Ba<sub>2</sub>GeSe<sub>4</sub> in P2<sub>1</sub>/m, +2% (100) biaxial strain by DFT-PBEsol => V/N 30.4 Å3/atom; vs measured: unstrained Ba2GeSe4 (P21/m): volume = 30.72 Å³/atom (diffraction)